Simulation summary

- tetragonal lithium aluminum telluride (I-42d): PBEsol elastic constant C33 40.60 GPa, elastic constant C44 18.46 GPa, Poisson's ratio (Hill average) 0.319, longitudinal speed of sound in a polycrystal 3.373 km/s, transverse speed of sound in a polycrystal 1.740 km/s, elastic Debye temperature 187.7 K
- SrP (P-62m): PBEsol elastic constant C33 82.39 GPa, elastic constant C44 32.57 GPa, Poisson's ratio (Hill average) 0.257, longitudinal speed of sound in a polycrystal 4.917 km/s, transverse speed of sound in a polycrystal 2.812 km/s, elastic Debye temperature 308.1 K
- hexagonal TiMoN2 (P6_3/mmc): PBEsol elastic constant C33 799.0 GPa, elastic constant C44 240.0 GPa, Poisson's ratio (Hill average) 0.224, longitudinal speed of sound in a polycrystal 9.229 km/s, transverse speed of sound in a polycrystal 5.503 km/s, elastic Debye temperature 852.8 K
- trigonal In2GaN3 (P-3m1): PBEsol elastic constant C33 387.5 GPa, elastic constant C44 102.6 GPa, Poisson's ratio (Hill average) 0.288, longitudinal speed of sound in a polycrystal 6.223 km/s, transverse speed of sound in a polycrystal 3.398 km/s, elastic Debye temperature 499.6 K
- tetragonal Ga3P2Sb (I-4m2): PBEsol elastic constant C33 111.4 GPa, elastic constant C44 51.12 GPa, Poisson's ratio (Hill average) 0.249, Vickers hardness (empirical estimate) 6.432 GPa, longitudinal speed of sound in a polycrystal 5.158 km/s, transverse speed of sound in a polycrystal 2.981 km/s
- trigonal Nb4Si2CN (P-3m1): PBEsol elastic constant C33 324.6 GPa, elastic constant C44 189.7 GPa, Poisson's ratio (Hill average) 0.298, longitudinal speed of sound in a polycrystal 7.209 km/s, transverse speed of sound in a polycrystal 3.870 km/s, elastic Debye temperature 539.8 K
- beta-potassium bismuth sulfide: PBEsol elastic constant C33 64.72 GPa, elastic constant C44 26.84 GPa, Poisson's ratio (Hill average) 0.255, longitudinal speed of sound in a polycrystal 3.918 km/s, transverse speed of sound in a polycrystal 2.246 km/s, elastic Debye temperature 248.8 K
- trigonal Hf2TaC2N (P-3m1): PBEsol elastic constant C33 516.4 GPa, elastic constant C44 228.0 GPa, Drude plasma energy (mean over directions) 5.860 eV, Drude plasma energy (in the basal plane) 6.327 eV, Drude plasma energy (along c) 4.791 eV, resistivity times mean free path, ρλ (mean over directions) 11.63 10⁻¹⁶ Ω m²
- NaLaAsI (P4/mmm): r²SCAN elastic constant C33 71.92 GPa, Poisson's ratio (Hill average) 0.252, longitudinal speed of sound in a polycrystal 4.022 km/s, transverse speed of sound in a polycrystal 2.315 km/s, elastic Debye temperature 242.6 K
- 1T-NbTe2 (P-3m1): PBEsol elastic constant C33 39.54 GPa, elastic constant C44 25.52 GPa, Poisson's ratio (Hill average) 0.204, longitudinal speed of sound in a polycrystal 3.260 km/s, transverse speed of sound in a polycrystal 1.988 km/s, elastic Debye temperature 222.4 K
- tetragonal ordered CdSe0.25Te0.75 (P-4m2): PBEsol elastic constant C33 54.21 GPa, elastic constant C44 20.19 GPa, Poisson's ratio (Hill average) 0.352, longitudinal speed of sound in a polycrystal 3.307 km/s, transverse speed of sound in a polycrystal 1.579 km/s, elastic Debye temperature 165.4 K
- rutile GeO2 (P42/mnm), -2.4% biaxial strain in the (001) plane: PBEsol elastic constant C33 523.3 GPa, elastic constant C44 157.5 GPa, energy relative to the unstrained cell 13.38 meV/atom, mean in-plane stress, positive in tension -9.766 GPa, Poisson's ratio (Hill average) 0.284; vs expt.: unstrained GeO2 (P42/mnm): C33 = 599.4 GPa (single crystal, ultrasonics), C44 = 161.5 GPa (single crystal, ultrasonics); unstrained GeO2 (tetragonal, P42/mnm): Poisson's ratio = 0.26
- trigonal ZrSSe (P3m1): optB88-vdW elastic constant C33 39.89 GPa, elastic constant C44 10.39 GPa
- tetragonal In2BP2As (I-4m2): PBEsol elastic constant C33 139.3 GPa, elastic constant C44 38.01 GPa, Poisson's ratio (Hill average) 0.322, Vickers hardness (empirical estimate) 4.881 GPa, longitudinal speed of sound in a polycrystal 4.951 km/s, transverse speed of sound in a polycrystal 2.539 km/s
- tetragonal TiMoC (I-4m2): PBEsol elastic constant C33 275.5 GPa, elastic constant C44 93.89 GPa, Drude plasma energy (mean over directions) 3.153 eV, Drude plasma energy (in the basal plane) 3.235 eV, Drude plasma energy (along c) 2.980 eV, resistivity times mean free path, ρλ (mean over directions) 14.77 10⁻¹⁶ Ω m²
- GeSi3 (P-4m2): PBEsol elastic constant C33 146.5 GPa, elastic constant C44 71.38 GPa, Poisson's ratio (Hill average) 0.224, Vickers hardness (empirical estimate) 8.967 GPa, longitudinal speed of sound in a polycrystal 7.269 km/s, transverse speed of sound in a polycrystal 4.335 km/s